Calculated properties

| Crystal | Space group | System | Functional | Remark | Result | experiment |
|---|---|---|---|---|---|---|
| Fe4IrPdGe2 | P-4m2 | - | PBEsol+DMFT | - | calculated E_g 0.0 eV | - |
| PtPd4Ta2 | C2/m | - | DFT (r2SCAN) | - | (V_xx − V_yy)/V_zz at the Ta site 0.79; abs(C_Q) for Ta 162 MHz; highest Ta NQR frequency 32.3 MHz | - |
| CrSr4N4 | Pnma | - | DFT (r2SCAN) | - | b-axis hole mass m_h,b 0.52 m0; m_h* (∥ c) 12 m0; a-axis hole mass m_h,a 44 m0 | - |
| ordered Mg0.5Hg0.5Se | P1 | point defect Au_{Hg} (site 2 of 2), x_Au = 25% | hybrid DFT (HSE06) | - | calculated largest gap near E_F 0.924 eV; calculated energy of the lowest unoccupied state relative to the highest occupied state 0.924 eV; total spin magnetic moment of the cell 1 μ_B; largest atomic spin magnetic moment 0.325 μ_B | - |
| Ga on Ga2AsP(001) | - | - | DFT (r2SCAN) | - | interface energy per unit area 0.70 J m⁻² | - |
| Th2N2Te | I4/mmm | - | r2SCAN + SOC | - | valence-band spin splitting 0.00 meV; spin-splitting parameter α of the valence band 0.00 eV Å; magnitude of the conduction-band spin splitting 0.00 meV; spin-splitting strength α in the conduction band 0.00 eV Å | - |
| Ba5Mg4In | P4/mmm | - | DFT (r2SCAN) | - | shear modulus of elasticity 11.5 GPa; E 28.5 GPa; Poisson's ratio ν 0.24; crystallographic density D_x 3.62 g/cm3; modulus of hydrostatic compression 18.0 GPa; Ranganathan–Ostoja-Starzewski anisotropy index 2.0 | - |
| Sr3Fe2O4Cl2 | I4/mmm | - | r2SCAN+U | - | hole effective mass in the ab plane 1.0 m0 | - |
| CrMg2BiO6 | Cmcm | - | r2SCAN+U | - | relative change in cell parameter a (%) for a relative volume change of 1% 0.25; relative change in lattice constant b (%) for a volume expansion of 1% 0.54; percent expansion of the c axis for 1% volume expansion 0.21 | - |
| Rb2Sr2C3O9 | I213 | - | DFT (r2SCAN) | - | shear modulus of elasticity 20.4 GPa; E 53.4 GPa; Poisson's ratio ν 0.31; crystallographic density D_x 3.67 g/cm3; modulus of hydrostatic compression 46.4 GPa; Ranganathan–Ostoja-Starzewski anisotropy index 0.77 | - |
| ordered AlAs0.25Sb0.75 | I-42m | point defect Zn_{Al} (site 1 of 2), 1 out of 16 | hybrid DFT (HSE06) | - | substitutional energy 1.0 eV | - |
| B2 RhHf | - | - | PET-OMATPES (a learned potential that was trained on r2SCAN), at its own relaxed structure and not DFT's | - | volume 17 Å^3/atom | volume 16.80 Å³/atom (diffraction) |
| K2(OH)Br | P21/m | K vacancy, site 2e at 0.2 0.25 0.38, in the growth that favours it most | r2SCAN with HSE06 band edges | further charges may be stable | formation energy at the VBM for charge state 0 1.53 eV; formation energy at the VBM for charge state -1 3.55 eV | - |
| Al5Mn4 | P-3m1 | NSP calculation | DFT (r2SCAN) | - | calculated E_g 0.0 eV | - |
| MgHgSn2As3P | P1 | - | DFT-PBEsol | - | lowest q = 0 optical phonon frequency ν_opt (minus sign if imaginary) 36.71 cm-1 | - |
| ZnLuAlSe4 | I-4 | - | DFT (r2SCAN) | - | c13 30.31 GPa; c33 33.43 GPa; c44 21.52 GPa; ν_VRH 0.342; longitudinal acoustic velocity (polycrystalline average) 3.110 km s⁻¹; transverse wave speed c_T in a polycrystalline solid 1.523 km s⁻¹ | - |
| IBr | P21/c | - | rVV10 | - | lowest q = 0 optical phonon frequency ν_opt (minus sign if imaginary) 15.76 cm-1 | - |
| Zr3TiS4Se4 | P3m1 | - | vdW-DF-cx | - | calculated min. direct gap 0.343 eV | - |
| GaPd4Ba2As3 | P-4m2 | - | DFT (r2SCAN) | - | volume 21 Å^3/atom | - |
| U3SrTl4O12 | Im-3m | - | r2SCAN shifted to the HSE06 gap + SOC | - | static index of refraction (electronic only) 2.23; high-frequency relative permittivity 4.99; index of refraction n for 589 nm light 2.32; ν_d 18; absorption threshold for vertical transitions at α = 1 μm⁻¹ 3.30 eV; calculated optical absorption onset relative to E_g 0.40 eV | - |
| cubic Laves phase Pd2Sr | - | - | DFT (r2SCAN) | - | Sr 4d PDOS at E_F (states/eV/Sr atom) 0.18; Pd 4d PDOS at E_F (states/eV/Pd atom) 0.20 | - |
| BeRb2Cs2Sb2 | R-3m | - | r2SCAN+rVV10 | - | energy above the ground-state hull 9 meV per atom; cohesion energy 2.31 eV per atom; crystallographic density D_x 3.49 g/cm3; DFT+SOC formation energy -0.495 eV per atom | - |
| HgAg2GeS4 | I-4 | - | DFT (r2SCAN) | - | calculated E_g 0.8 eV | - |
| AuInSnS3 | Cmcm | - | r2SCAN + SOC | The undoped crystal's own electrons and holes change the coefficient by 10 μV/K or more up to 10¹⁸ per cm³ at 900 K, and the second set's often at heavier doping and lower temperature too. Those values hang on the gap, and on giving electrons and holes the same relaxation time. r2SCAN usually makes a gap too narrow. HSE06 gives these bands a gap of 1.26 eV | a-axis electrical conductivity per relaxation time σ/τ of the undoped material at 600 K 0.0011 ×10¹⁸ per Ω m s; a-axis electrical conductivity per relaxation time σ/τ of the undoped material at 900 K 0.038 ×10¹⁸ per Ω m s; intrinsic σ/τ along b at 600 K 0.0018 ×10¹⁸ per Ω m s; intrinsic σ/τ along b at 900 K 0.057 ×10¹⁸ per Ω m s; intrinsic electrical conductivity in the c direction divided by the relaxation time at 600 K 0.0011 ×10¹⁸ per Ω m s; intrinsic electrical conductivity in the c direction divided by the relaxation time at 900 K 0.035 ×10¹⁸ per Ω m s | - |